DFT results

When A15 triniobium aluminide is calculated with optB86b-vdW, the magnetic moment per atom is 0.0 μB/atom.

We ran HSE06 on Li3Cr2TiS6 (C2/m) and found that its theoretical band gap Eg is 1.7 eV.

We ran r2SCAN on HfZn3 (P63/mmc) and found that its optical absorption per unit volume of a small spherical particle in water between 400 and 700 nm is 15 μm²/μm³ and its optical absorption per unit volume of a small spherical particle in water between 700 and 1350 nm is 5.0 μm²/μm³.

When hexagonal Laves phase Os2Tm is calculated with r2SCAN, the 5d-projected electron count per Tm site in the occupied bands is 2.2, the occupied Tm 5d band center relative to the Fermi level is -2.80 eV, the 5d-projected electron count per Os site in the occupied bands is 6.9 and the occupied Os 5d band center relative to the Fermi level is -3.13 eV.

When monoclinic Y4Sb2TeSe (P2/m) is calculated with r2SCAN+rVV10, the 4d-projected electron count per Y site in the occupied bands is 2.1, the occupied Y 4d band center relative to the Fermi level is -3.41 eV, the 5s-projected electron count per Sb site in the occupied bands is 1.5, the occupied Sb 5s band center relative to the Fermi level is -9.99 eV, the 5p-projected electron count per Sb site in the occupied bands is 3.9 and the occupied Sb 5p band center relative to the Fermi level is -3.05 eV.

We ran r2SCAN+U on triclinic TcNiCu2O4 (P-1) and found that its G is 49 GPa and its E is 133 GPa.

When tetragonal Pd5HfSi (P4/mmm) is calculated with r2SCAN, the ⟨q_Bader⟩(Hf) is 1.86 e, the ⟨q_Bader⟩(Pd) is -0.54 e and the ⟨q_Bader⟩(Si) is 0.85 e.

When orthorhombic LaCrO3 (lanthanum orthochromite) (Imma) is calculated with ωB97X, the theoretical direct band gap is 9.764 eV and the maximum local spin moment is 2.786 μB. Experiment gives LaCrO3 (Pnma) an ordered moment of 2.8 μB (for Cr, give or take 0.2). Experiment gives LaCrO3 (orthorhombic, Pnma) an optical gap of 3.4 eV (optical measurement).

When monoclinic PtPd8Te2 (C2/m) is calculated with r2SCAN, the unscreened intraband plasma energy is 3.34 eV, the smallest principal value of unscreened ħω_p is 2.69 eV, the quasi-static Q_LSPR (−ε1/ε2) at 633 nm is 0.41, the opaque-surface solar absorptance α_sol is 34 %, the visible transmittance T_vis at a film thickness of 10 nm is 23 % and the hyperbolic window width is 0.00 eV.

When monoclinic Zn2CuSr2 (C2/m) is calculated with r2SCAN, the intensity reflection coefficient at 450 nm is 62 %, the intensity reflection coefficient at 550 nm is 69 %, the intensity reflection coefficient at 633 nm is 69 % and the intensity reflection coefficient at 650 nm is 70 %.

We ran HSE06 on tetragonal Al7Rh (P4/mmm) and found that its cell volume per atom is 15 Å³ per atom.

When tetragonal CaF (calcium monofluoride) (P4/nmm) is calculated with HSE06, the theoretical band gap Eg is 0.0 eV.

When CoRh2Pt9 (P4/mmm) is calculated with r2SCAN, the logarithmic derivative of the magnetic moment with respect to volume is 5.68 and the bulk modulus is 255 GPa.

When Sc3In2GaN6 (P-3m1) is calculated with PBEsol, the formation energy from the elements is -1.0 eV per atom.

When monoclinic RbGeH3 (rubidium germyl) (P21/m) is calculated with GAM, the direction-averaged hole mass mh (harmonic mean) is 1.032 m0.

We ran r2SCAN shifted to the HSE06 gap on orthorhombic Na2(H2SeO3)(SeO4)·H2O (Cmc21) and found that its index of refraction for a-polarized light (589 nm) is 1.66, its b-axis refractive index at 589 nm is 1.68 and its refractive index at 589 nm for light polarized along c is 1.63.

We ran r2SCAN + spin-orbit coupling on electrons in Ca2MgBiSb (Cmc21) (remark: The undoped crystal's own electrons and holes change the coefficient by 10 μV/K or more up to 10¹⁹ per cm³ at 600 K and up to 10¹⁹ at 900 K, and the second set's often at heavier doping and lower temperature too. Those values hang on the gap, and on giving electrons and holes the same relaxation time. r2SCAN usually makes a gap too narrow. HSE06 gives these bands a gap of 0.35 eV) and found that its Seebeck coefficient S at T = 300 K and doping concentration 1e+18 cm⁻³ is -389 μV K⁻¹, its Seebeck coefficient S at T = 300 K and doping concentration 1e+19 cm⁻³ is -203 μV K⁻¹ and its Seebeck coefficient S at T = 300 K and doping concentration 1e+20 cm⁻³ is -63 μV K⁻¹.

We ran r2SCAN + spin-orbit coupling on K2B12H12 (Fm-3) and found that its r2SCAN+SOC band gap is 6.12 eV.

We ran r2SCAN+rVV10 on rhombohedral Tl3AsS3 (R3m) and found that its cell volume per atom is 26 Å³ per atom. In the lab, it shows a volume of 26.41 Å³/atom (diffraction).

When triclinic C4H12BKO12Sr (P1) is calculated with r2SCAN+rVV10, the stiffness coefficient c11 is 72.1 GPa, the stiffness coefficient c12 is 23.7 GPa, the stiffness coefficient c13 is 24.9 GPa, the stiffness coefficient c22 is 54.5 GPa, the stiffness coefficient c23 is 34.5 GPa and the stiffness coefficient c33 is 83.6 GPa.

When trigonal AgYSe2 (P-3m1) is calculated with r2SCAN, the formation energy from the elements is -1.4 eV per atom.

We ran r2SCAN on Mg2Pt2In (C2/c) and found that its shortest Pt–Pt distance is 2.60 Å, its first-neighbor distance r(Pt–In) is 2.65 Å and its first-neighbor distance r(Mg–Pt) is 2.69 Å.

We ran r2SCAN + spin-orbit coupling on holes in the valence band of nevskite (bismuth monoselenide) (P-3m1) (remark: The undoped crystal's own electrons and holes change the coefficient by 10 μV/K or more up to 10²⁰ per cm³ at 300 K, up to 10²⁰ at 600 K and up to 10²¹ at 900 K, and the second set's often at heavier doping and lower temperature too. Those values, of which some even have their sign reversed, hang on the overlap, and on giving electrons and holes the same relaxation time. r2SCAN can close a real gap. HSE06 gives these bands no gap) and found that its Seebeck coefficient S at T = 300 K and doping concentration 1e+18 cm⁻³ is -26 μV K⁻¹, its Seebeck coefficient S at T = 300 K and doping concentration 1e+19 cm⁻³ is -17 μV K⁻¹, its Seebeck coefficient S at T = 300 K and doping concentration 1e+20 cm⁻³ is 53 μV K⁻¹ and its Seebeck coefficient S at T = 300 K and doping concentration 1e+21 cm⁻³ is 4 μV K⁻¹.

We ran r2SCAN+rVV10 on monoclinic PaIn3Y2Te6 (C2/m) and found that its density of states at the Fermi level with spin-orbit coupling is 0.33 per eV per atom.